Calculated properties

r2SCAN predicts that triclinic Bi4V2O11 [P-1] has an average volume per atom of 14.7 Å³ per atom. PET-OMat-S (machine-learned potential) gives MgCd3Te4 [Amm2] an average volume per atom of 35.9 Å³ per atom. r2SCAN+rVV10 predicts that triclinic CoRhSbAs3 [P-1] (no spin) has an average volume per atom of 17.4 Å³ per atom. r2SCAN predicts that monoclinic NaLiPbO3 [C2/m] has an average volume per atom of 12.0 Å³ per atom. r2SCAN gives trigonal SrZrTeO6 [P312] an average volume per atom of 14.9 Å³ per atom. HSE06 predicts that monoclinic Zn23Cr7TiSnN32 [Cm] has an average volume per atom of 11.6 Å³ per atom. r2SCAN+U+rVV10 gives Ca3VBr8 [R-3m] an average volume per atom of 30.6 Å³ per atom. r2SCAN predicts that tetragonal Ir3Pd [I4/mmm] has an average volume per atom of 14.3 Å³ per atom. HSE06 gives W3Pt6CoCu2 [Cmmm] an average volume per atom of 14.4 Å³ per atom. r2SCAN gives monoclinic Tl4HClBr2 [P2/m] an average volume per atom of 31.7 Å³ per atom. r2SCAN+SOC gives Hf3Ti3CoSeS [P-6] (+0.8% biaxial strain in the (0001) plane) an average volume per atom of 16.4 Å³ per atom. r2SCAN+rVV10 gives monoclinic Ta2NbTe6 [C2/m] (no spin) an average volume per atom of 26.9 Å³ per atom. r2SCAN gives rocksalt CaO (+3% uniaxial strain along [110]) an average volume per atom of 14.1 Å³ per atom. Measurements on unstrained CaO (Fm-3m) find a volume of 13.92 Å³/atom (300 K, diffraction). r2SCAN+rVV10 predicts that tetragonal BaZnBi2 [P4/nmm] has an average volume per atom of 31.6 Å³ per atom. r2SCAN gives cubic Sr2ScAuS6 [Fm-3m] an average volume per atom of 23.2 Å³ per atom. r2SCAN+U+rVV10 predicts that trigonal PbInVCl6 [P312] has an average volume per atom of 29.6 Å³ per atom. r2SCAN gives hexagonal Re2GaC [P6_3/mmc] an average volume per atom of 12.4 Å³ per atom. SCAN+rVV10 predicts that monoclinic KH2N [P2_1/m] has an average volume per atom of 12.6 Å³ per atom. When it is measured, the volume is 13.86 Å³/atom (diffraction). MACE-MPA-0 (machine-learned potential) gives CoPtAs [P4/nmm] an average volume per atom of 14.0 Å³ per atom. r2SCAN+U predicts that monoclinic Li2TiV2O6 [C2/m] has an average volume per atom of 9.9 Å³ per atom. r2SCAN predicts that tetragonal Rb2Pd4U6S17 [P4/mnc] has an average volume per atom of 23.9 Å³ per atom. r2SCAN predicts that monoclinic La3CoIn [C2/m] has an average volume per atom of 30.1 Å³ per atom. r2SCAN+rVV10 gives trigonal Y2PtGeRu2O12 [P312] an average volume per atom of 12.1 Å³ per atom. r2SCAN+U+rVV10 gives Rb3VBr7 [Cm] an average volume per atom of 35.1 Å³ per atom.